HgPb7 in Fm-3m
functional: r²SCAN
theoretical band gap: 0.00 eV

ThCr2Si2 in I4/mmm
functional: r²SCAN
maximum on-site magnetic moment: 3.01 Bohr magnetons
saturation magnetic polarisation Js: 0.00 T
magnitude of the spin polarization at the Fermi level: 0.00 %
magnetic energy difference ΔE = E_other − EFM (lowest-energy other order): -333 meV per magnetic atom
measured: ordered moment = 1.2 μB (for Cr, give or take 0.15, at 1.5 K, by neutron diffraction, on a powder)

rhombohedral sodium niobium oxide in R3c, holes
functional: r2SCAN + SOC
max. power factor/τ (T = 300 K): 40 ×10¹⁰ W/(m K² s)
max. power factor/τ (T = 600 K): 65 ×10¹⁰ W/(m K² s)
max. power factor/τ (T = 900 K): 77 ×10¹⁰ W/(m K² s)

PtS2 (platinum(IV) sulfide) in R-3m, free carriers (electrons)
functional: r2SCAN + SOC
max. power factor/τ (T = 300 K): 33 ×10¹⁰ W/(m K² s)
max. power factor/τ (T = 600 K): 97 ×10¹⁰ W/(m K² s)
max. power factor/τ (T = 900 K): 150 ×10¹⁰ W/(m K² s)

K2Hf2Se5 in Cmc21
functional: r²SCAN
crystallographic density Dx: 5.28 g/cm³
formation energy with respect to competing phases: 75 meV/atom
cohesive energy Ec: 4.50 eV/atom

Hf4InAl in P-6m2
functional: DFT-LDA
enthalpy of formation: -0.23 eV/atom

KScS2 in P-3m1
functional: BEEF-vdW
volume: 23.9 Å^3/atom
measured: KScS2 (R-3m): volume = 22.76 Å³/atom (292 K, diffraction)

SmNi2Sn2 (11-2) surface in P21/m, spin polarisation off
functional: r²SCAN
workfunction: 4.17 eV

SrPt3Rh4O12 in Im-3
functional: r²SCAN
Im ε_inter at ħω = 3 eV: 7.8
Im ε_inter at ħω = 5 eV: 5.6

Rb2N2Te in C2/c
functional: r2SCAN+rVV10
E_hull: 0.0 meV/atom
cohesive energy Ec: 3.52 eV/atom
crystallographic density Dx: 3.52 g/cm³
formation energy with SOC: -0.764 eV/atom

ScNb2Fe9 in R-3m
functional: r²SCAN
magnetic moment at the Sc site: -0.44 Bohr magnetons
magnetic moment at the Nb site: -0.81 Bohr magnetons

Mn4Pd3Pt in P4/mmm
functional: r²SCAN
remark: not the ground state; doubtful
spin polarization near the Fermi level: -9.30 %

La4Zr3O12 in P1
functional: r²SCAN
effective e33 along the optimum direction: 3.50 C/m2
piezoelectric voltage constant g33 maximized over crystal orientation: 152 mV m/N
maximum thickness-mode electromechanical coupling coefficient k_t²: 31.0 %
maximum effective transverse piezoelectric coefficient e31,f: 3.86 C/m2

Rb3AlBi2 in Ibam
functional: r2SCAN+rVV10
main component Vzz of the EFG tensor at Al: -0.134 ×10²¹ V/m²
quadrupole asymmetry parameter for aluminum: 0.66
Al quadrupolar coupling constant CQ (absolute value): 0.477 MHz
highest ν_NQR(Al): 0.133 MHz
main component Vzz of the EFG tensor at Bi: -42.6 ×10²¹ V/m²
quadrupole asymmetry parameter for bismuth: 0.23

Cd5SeTe4 (010) surface in Imm2, thickness t = 11.3 Å
functional: GGA-PBEsol
surface ionization energy: 5.28 eV

Hf4AgZn in P4/mmm
functional: r²SCAN
adhesion energy per unit area on MgO(001) from r2SCAN DFT: 0.42 J m-2

K3Cu2AgC6 in C2/m
functional: HSE
theoretical band gap: 3.01 eV

orthorhombic GeS(001)/trigonal Mg3Nb6O11(11-20) heterostructure
functional: r2SCAN+rVV10 with HSE06 band edges
valence band offset ΔEv (positive if lower in Mg3Nb6O11): -0.48 eV
conduction band offset ΔEc (positive if lower in Mg3Nb6O11): 0.03 eV

amorphous LaSiO (atomic ratio La:Si:O = 18.2:18.2:63.6), Pt_i center, site-to-site average
functional: HSE
remark: this method missed its lab check; a learned potential made the glass
+3 → +2 charge transition level above the valence band top, atoms fixed in the relaxed structure of charge state +3: 2.11 eV
Ec − E_vert(+3→+2): 3.72 eV
+2 → +1 charge transition level above the valence band top, atoms fixed in the relaxed structure of charge state +2: 5.11 eV
Ec − E_vert(+2→+1): 0.72 eV

Lu2S2Te in Immm
functional: r²SCAN
frequency of the highest optical mode at Γ in the computed cell: 330.3 1/cm

BaNi2V2O8 (barium nickel vanadate) in R-3, (01-15) face, top layer O, then 2 O, from the bulk band edges
functional: HSE
surface ionization energy: 8.00 eV

MnScCrTe4 in Imma
functional: r2SCAN+rVV10
maximum on-site magnetic moment: 4.31 Bohr magnetons
saturation magnetic polarisation Js: 0.46 T
magnetic energy difference ΔE = E_other − EFM (lowest-energy other order): 8 meV per magnetic atom

YTa3N6 in P21/m, Na_i center
functional: a hydrogen-like model (on r2SCAN's band mass)
remark: a hydrogen-like estimate
EC − ED: 0.00 eV
energy separation between the deepest defect level and the nearest band edge: 0.00 eV

Sc8Cu2Ag in C2/m
functional: r²SCAN
Sc-3d N(EF) per eV per Sc atom: 0.71
Cu-3d N(EF) per eV per Cu atom: 0.065
Ag-4d N(EF) per eV per Ag atom: 0.061

BaTe2F10 in C2/c, small electron polaron
functional: r2SCAN+rVV10
trapping energy: 2.06 eV
level position below the CBM: 4.73 eV
strain energy of the distorted lattice: 2.67 eV
barrier height for site-to-site hopping: 1.08 eV

α-iron tetraphosphide, H_i center, under the most favorable growth conditions for the defect
functional: r2SCAN with HSE06 band edges
formation energy with the Fermi level at midgap: 1.57 eV

RhGa2Al6 in P-62m
functional: r²SCAN
modulus of rigidity: 47.1 GPa
Young's modulus E: 121 GPa
negative ratio of transverse to axial strain: 0.28
crystallographic density Dx: 4.60 g/cm³
bulk modulus of elasticity: 88.1 GPa
universal anisotropy index A^U: 0.68

MnRh36Sn23 in R3
functional: r²SCAN
bulk modulus K: 160 GPa

Mg4RhBi in C2/c
functional: r²SCAN
L*: 76
a* coordinate in CIELAB color space: 2
colour coordinate b*: -3
metric chroma C*ab: 4

YTaN2 in Pnma
functional: r²SCAN
unscreened free-carrier plasma energy ħω_p: 1.65 eV
smallest principal value of unscreened ħω_p: 1.31 eV
lowest-energy plasmon: 14.80 eV
solar-weighted absorptance of an optically thick sample: 54 %
visible light transmittance of a 10 nm film: 36 %
spectral extent of optical hyperbolicity: 0.00 eV

SrMg2N2 in P-3m1
functional: r²SCAN
LTC in the direction of easiest heat flow at 300 K from the phonon Boltzmann equation at the r2SCAN level: 12.08 W/(m K)

TlAlF4 (thallium tetrafluoroaluminate) in P4/mmm
functional: r²SCAN
electron effective mass: 0.56 m_0